{"formula": "BN", "sg": "#187", "case": "nanosheet, 2 ML", "xc": "r2SCAN+rVV10", "cleavage energy [J/m2]": 0.4}
{"formula": "C15 Mg2La", "xc": "PET-MAD-S 1.6 (machine-learned potential)", "shear modulus (Hill average) [GPa]": 19.38, "Young's modulus (Hill average) [GPa]": 48.45, "elastic constant C11 [GPa]": 61.32, "elastic constant C12 [GPa]": 17.71, "elastic constant C44 [GPa]": 17.92, "Poisson's ratio (Hill average)": 0.250}
{"formula": "greenockite (CdS)", "case": "-1.2% (11-20) biaxial strain", "xc": "DFT (PBEsol)", "mean electron mass [m_e]": 0.12, "experimental value": "unstrained CdS (P63mc): electron mass 0.2 m_e (300 K)"}
{"formula": "TiHfF8", "sg": "#65", "xc": "rev-vdW-DF2", "volume [Å³/atom]": 13}
{"formula": "AcNiLaO4", "sg": "#107", "xc": "r2SCAN+U", "largest atomic moment [μB]": 1.60, "magnetisation [T]": 0.00, "lead of parallel spins over the best other order [meV per magnetic atom]": -123}
{"formula": "Rh", "sg": "Fm-3m", "xc": "DFT (PBE)", "volume [Å³/atom]": 14, "experimental value": "volume 13.75 Å³/atom (diffraction)"}
{"formula": "Cu3Tl4K2Cl10", "sg": "#25", "xc": "r2SCAN+rVV10", "density [g/cm³]": 5.10, "energy above competing phases [meV/atom]": 27, "cohesive energy [eV/atom]": 3.17, "states at Fermi level [per eV per atom]": 0.24}
{"formula": "B3 AgF", "xc": "DFT (r2SCAN)", "energy of formation [eV/atom]": -1.0, "experimental value": "AgF (Fm-3m): formation enthalpy -205 kJ/mol (at 298 K, from a thermochemical table)"}
{"formula": "In2Pd", "sg": "#225", "xc": "r2SCAN, from the optical spectrum", "plasma energy of the free electrons [eV]": 8.20}
{"formula": "cubic ReO3", "xc": "DFT (PBEsol)", "lowest optical phonon at the zone centre (negative if imaginary) [cm⁻¹]": 362.1}
{"formula": "6R-PbI2", "xc": "r2SCAN+rVV10", "density [g/cm³]": 5.99, "energy above competing phases [meV/atom]": -731, "cohesive energy [eV/atom]": 2.73, "experimental value": "PbI2 (P-3m1): cohesive energy 140.5 kcal/mol, or 2.031 eV per atom (298 K); PbI2 (hexagonal, layered, P-3m1): density 6.2 g/cm³"}
{"formula": "Zr6RuPbSe", "sg": "P-6", "xc": "DFT (PBEsol)", "density [g/cm³]": 8.43, "states at Fermi level [per eV per atom]": 0.97}